Calculations on Ca3Mo2O7 (Cc) with r²SCAN+U yield a maximum atomic magnetic moment μ_max of 1.05 μB, a saturation magnetisation μ_0M_s of 0.00 T and an E(lowest non-FM order) − E(FM) of -39 meV per magnetic atom. With DFT (r2SCAN), we obtain for hexagonal MnCuGa (P63/mmc, #194) a maximum atomic magnetic moment μ_max of 3.85 μB, a saturation magnetisation μ_0M_s of 0.00 T, an abs((N_↑ − N_↓)/(N_↑ + N_↓)) at EF of 0.00 % and an E(lowest non-FM order) − E(FM) of -34 meV per magnetic atom. Calculations on orthorhombic Mn2CoIn (Imm2, #44) with DFT (r2SCAN) yield a maximum atomic magnetic moment μ_max of 3.81 μB, a saturation magnetisation μ_0M_s of 0.00 T, an abs((N_↑ − N_↓)/(N_↑ + N_↓)) at EF of 0.00 % and an E(lowest non-FM order) − E(FM) of -73 meV per magnetic atom. Measurements on Mn2CoIn (F-43m) find a saturation moment per atom of 0.475 μB (polycrystal, 5 K, SQUID). With DFT (r2SCAN), we obtain for cubic NaFeCr4S8 (F-43m, #216) a maximum atomic magnetic moment μ_max of 3.59 μB, a saturation magnetisation μ_0M_s of 0.31 T and an E(lowest non-FM order) − E(FM) of -92 meV per magnetic atom. Calculations on triclinic La3Hf4N3 (P1, #1) with DFT (r2SCAN) (remark: the magnetic order is undecided) yield a maximum atomic magnetic moment μ_max of 0.16 μB, a saturation magnetisation μ_0M_s of 0.00 T and an abs((N_↑ − N_↓)/(N_↑ + N_↓)) at EF of 0.00 %. With DFT (r2SCAN), we obtain for trigonal CaCe2P3 (P-3m1, #164) (remark: the magnetic order is undecided) a maximum atomic magnetic moment μ_max of 0.55 μB, a saturation magnetisation μ_0M_s of 0.08 T, an abs((N_↑ − N_↓)/(N_↑ + N_↓)) at EF of 100 % and an E(lowest non-FM order) − E(FM) of 0.0 meV per magnetic atom. Calculations on Sc5C2 (R-3m) with DFT (r2SCAN) (remark: the magnetic order is undecided) yield a maximum atomic magnetic moment μ_max of 0.49 μB, a saturation magnetisation μ_0M_s of 0.00 T, an abs((N_↑ − N_↓)/(N_↑ + N_↓)) at EF of 0.00 % and an E(lowest non-FM order) − E(FM) of 0.0 meV per magnetic atom. With r²SCAN+D4, we obtain for monoclinic NbTe5 (P21/m, #11) a maximum atomic magnetic moment μ_max of 0.35 μB, a saturation magnetisation μ_0M_s of 0.01 T, an abs((N_↑ − N_↓)/(N_↑ + N_↓)) at EF of 1 % and an E(lowest non-FM order) − E(FM) of -8 meV per magnetic atom. With DFT (r2SCAN), we obtain for triclinic La8Cr3TiRu4O24 (P-1, #2) a maximum atomic magnetic moment μ_max of 2.33 μB, a saturation magnetisation μ_0M_s of 0.14 T, an abs((N_↑ − N_↓)/(N_↑ + N_↓)) at EF of 100 % and an E(lowest non-FM order) − E(FM) of -17 meV per magnetic atom. Calculations on hcp Fe (P63/mmc) with DFT (r2SCAN) yield a maximum atomic magnetic moment μ_max of 2.87 μB, a saturation magnetisation μ_0M_s of 2.65 T, an abs((N_↑ − N_↓)/(N_↑ + N_↓)) at EF of 74 % and an E(lowest non-FM order) − E(FM) of 110 meV per magnetic atom. Experimentally, Fe (bcc, Im-3m) has a saturation magnetisation of 2.16 T (293 K). Experimentally, Fe (γ, Fm-3m) has an ordered moment of 0.7 μB (for Fe, neutron diffraction). Calculations on orthorhombic AuGaTiS4 (Imma, #74) with r²SCAN+rVV10 yield a maximum atomic magnetic moment μ_max of 0.58 μB, a saturation magnetisation μ_0M_s of 0.00 T, an abs((N_↑ − N_↓)/(N_↑ + N_↓)) at EF of 0.00 % and an E(lowest non-FM order) − E(FM) of -19 meV per magnetic atom. With DFT (r2SCAN), we obtain for tetragonal BaLaMgRuO6 (I-4, #82) a maximum atomic magnetic moment μ_max of 1.54 μB, a saturation magnetisation μ_0M_s of 0.00 T and an E(lowest non-FM order) − E(FM) of -32 meV per magnetic atom. With r²SCAN+U, we obtain for orthorhombic Mg2FeGaMo2O8 (Pmma, #51) a maximum atomic magnetic moment μ_max of 3.79 μB, a saturation magnetisation μ_0M_s of 0.00 T and an E(lowest non-FM order) − E(FM) of -224 meV per magnetic atom. Calculations on trigonal Ni3Ir2Zn4GeSb (P3m1, #156) with DFT (r2SCAN) (remark: the magnetic order is undecided) yield a maximum atomic magnetic moment μ_max of 0.38 μB, a saturation magnetisation μ_0M_s of 0.07 T, an abs((N_↑ − N_↓)/(N_↑ + N_↓)) at EF of 37 % and an E(lowest non-FM order) − E(FM) of 1 meV per magnetic atom. With DFT (r2SCAN), we obtain for orthorhombic LiY6Ni2 (Immm, #71) a maximum atomic magnetic moment μ_max of 0.09 μB, a saturation magnetisation μ_0M_s of 0.02 T and an abs((N_↑ − N_↓)/(N_↑ + N_↓)) at EF of 14 %. With hybrid DFT (HSE06), we obtain for Yb3Ga5O12 (Ia-3d) (remark: the magnetic order is undecided) a maximum atomic magnetic moment μ_max of 0.98 μB, a saturation magnetisation μ_0M_s of 0.00 T and an E(lowest non-FM order) − E(FM) of 0.0 meV per magnetic atom.